Simulation summary

Q: What does DFT-r2SCAN give for CuNbSi2 (No. 129)?
A: The plasma energy (a) is 2.1 eV and the plasma energy (c) is 2.5 eV.

Task: estimate the DFT-r2SCAN result for Ta2MoRh (Fm-3m).
Answer: plasma energy 5.3 eV, root mean square Fermi speed 0.46 ×10⁶ m/s, coupling weighted logarithmic mean phonon energy 15 meV, coupling weighted root mean square phonon energy 16 meV, lambda times mean square phonon energy 200 meV² and phonon energy below which half of lambda lies 14 meV

Q: What does DFT-r2SCAN give for Sc5Si3 (No. 193)?
A: The plasma energy is 1.8 eV, the root mean square Fermi speed is 0.20 ×10⁶ m/s, the states of both spins at Fermi level is 0.62 per eV per atom, the electron phonon coupling lambda is 0.28, the transport electron phonon coupling is 0.33 and the phonon energy below which half of the transport coupling lies is 21 meV.

Task: estimate the PBEsol+SOC result for Te3Y (No. 63).
Answer: plasma energy (a) 7.0 eV, plasma energy (b) 0.46 eV and plasma energy (c) 7.0 eV

Task: estimate the DFT-r2SCAN result for Cu4Ge4Y3 (No. 71).
Answer: plasma energy 3.2 eV, root mean square Fermi speed 0.61 ×10⁶ m/s, coupling weighted logarithmic mean phonon energy 15 meV, coupling weighted root mean square phonon energy 18 meV, lambda times mean square phonon energy 58 meV² and phonon energy below which half of lambda lies 17 meV

Task: estimate the DFT-r2SCAN result for Mg2Ga5 (I4/mmm).
Answer: plasma energy 4.9 eV, root mean square Fermi speed 0.90 ×10⁶ m/s, states of both spins at Fermi level 0.21 per eV per atom, electron phonon coupling lambda 0.38, transport electron phonon coupling 0.36 and phonon energy below which half of the transport coupling lies 15 meV

Q: What does DFT-r2SCAN give for Ge2IrSc3Zn3 (No. 189)?
A: The plasma energy (a) is 3.1 eV and the plasma energy (c) is 3.2 eV.

Q: What does DFT-r2SCAN give for Ga2RuSc4Zn (No. 166)?
A: The plasma energy (a) is 3.0 eV and the plasma energy (c) is 2.9 eV.

Task: estimate the DFT-r2SCAN result for AuGa2 (Fm-3m).
Answer: plasma energy 7.7 eV, root mean square Fermi speed 1.22 ×10⁶ m/s, states of both spins at Fermi level 0.29 per eV per atom, electron phonon coupling lambda 0.57, transport electron phonon coupling 0.53 and phonon energy below which half of the transport coupling lies 9.6 meV
In the lab, it shows an electron–phonon coupling constant of 0.442 (fluorite, single crystal, by McMillan's formula, from measured Tc, assuming mu* = 0.1).

Task: estimate the DFT-r2SCAN result for MgPd2Sb (No. 225).
Answer: plasma energy 5.8 eV, root mean square Fermi speed 0.86 ×10⁶ m/s, states of both spins at Fermi level 0.30 per eV per atom, electron phonon coupling lambda 0.80, transport electron phonon coupling 0.95 and phonon energy below which half of the transport coupling lies 5.9 meV
Experimentally, it has an electron–phonon coupling constant of 0.53 (polycrystal, by McMillan's formula, inverted McMillan formula).

Q: What does PBEsol+SOC give for IrNiZn2 (No. 123)?
A: The plasma energy (a) is 5.3 eV and the plasma energy (c) is 4.6 eV.

Task: estimate the DFT-r2SCAN result for Ni2SbZr (No. 194).
Answer: plasma energy 3.2 eV, root mean square Fermi speed 0.28 ×10⁶ m/s, coupling weighted logarithmic mean phonon energy 15 meV, coupling weighted root mean square phonon energy 17 meV, lambda times mean square phonon energy 150 meV² and phonon energy below which half of lambda lies 15 meV

Q: What does DFT-r2SCAN give for Dy4Ga12Ni (No. 229)?
A: The plasma energy is 3.4 eV, the root mean square Fermi speed is 0.66 ×10⁶ m/s, the states of both spins at Fermi level is 0.18 per eV per atom, the electron phonon coupling lambda is 0.25, the transport electron phonon coupling is 0.25 and the phonon energy below which half of the transport coupling lies is 14 meV.

Task: estimate the DFT-r2SCAN result for CaGa3Zn (No. 119).
Answer: plasma energy 5.2 eV, root mean square Fermi speed 0.99 ×10⁶ m/s, coupling weighted logarithmic mean phonon energy 13 meV, coupling weighted root mean square phonon energy 17 meV, lambda times mean square phonon energy 90 meV² and phonon energy below which half of lambda lies 15 meV

Q: What does DFT-r2SCAN give for Pt3Ta (No. 59)?
A: The plasma energy is 3.8 eV, the root mean square Fermi speed is 0.42 ×10⁶ m/s, the states of both spins at Fermi level is 0.49 per eV per atom, the electron phonon coupling lambda is 0.44, the transport electron phonon coupling is 0.42 and the phonon energy below which half of the transport coupling lies is 13 meV.

Task: estimate the DFT-r2SCAN result for CeMg2Si2-type As2BaPd2.
Answer: plasma energy (a) 4.7 eV and plasma energy (c) 3.2 eV

Q: What does DFT-r2SCAN give for N7OTi8 (No. 225)?
A: The plasma energy is 4.6 eV, the root mean square Fermi speed is 0.45 ×10⁶ m/s, the states of both spins at Fermi level is 0.38 per eV per atom, the electron phonon coupling lambda is 0.66, the transport electron phonon coupling is 0.73 and the phonon energy below which half of the transport coupling lies is 31 meV.

Task: estimate the PBEsol+SOC result for ScAu2 (I4/mmm).
Answer: plasma energy 4.4 eV, root mean square Fermi speed 0.62 ×10⁶ m/s, coupling weighted logarithmic mean phonon energy 11 meV, coupling weighted root mean square phonon energy 17 meV, lambda times mean square phonon energy 49 meV² and phonon energy below which half of lambda lies 11 meV

Q: What does DFT-r2SCAN give for MgRh4Y3 (No. 166)?
A: The plasma energy (a) is 4.9 eV and the plasma energy (c) is 5.1 eV.

Task: estimate the DFT-r2SCAN result for RhV3 (No. 223).
Answer: plasma energy 3.8 eV, root mean square Fermi speed 0.39 ×10⁶ m/s, states of both spins at Fermi level 0.48 per eV per atom, electron phonon coupling lambda 0.28, transport electron phonon coupling 0.30 and phonon energy below which half of the transport coupling lies 26 meV

Task: estimate the DFT-r2SCAN result for Cu4Pd5 (No. 139).
Answer: plasma energy (a) 5.8 eV and plasma energy (c) 5.6 eV

Q: What does DFT-r2SCAN give for Sc4Ru7Ge6 (Im-3m)?
A: The plasma energy is 2.2 eV, the root mean square Fermi speed is 0.23 ×10⁶ m/s, the states of both spins at Fermi level is 0.54 per eV per atom, the electron phonon coupling lambda is 0.37, the transport electron phonon coupling is 0.39 and the phonon energy below which half of the transport coupling lies is 18 meV.

Q: What does DFT-r2SCAN give for Ba5Al5Sn (P-6m2)?
A: The plasma energy is 2.3 eV, the root mean square Fermi speed is 0.52 ×10⁶ m/s, the states of both spins at Fermi level is 0.24 per eV per atom, the electron phonon coupling lambda is 0.31, the transport electron phonon coupling is 0.32 and the phonon energy below which half of the transport coupling lies is 10 meV.

Task: estimate the DFT-r2SCAN result for AlIrRhY2 (No. 44).
Answer: plasma energy (a) 4.9 eV, plasma energy (b) 2.7 eV and plasma energy (c) 2.4 eV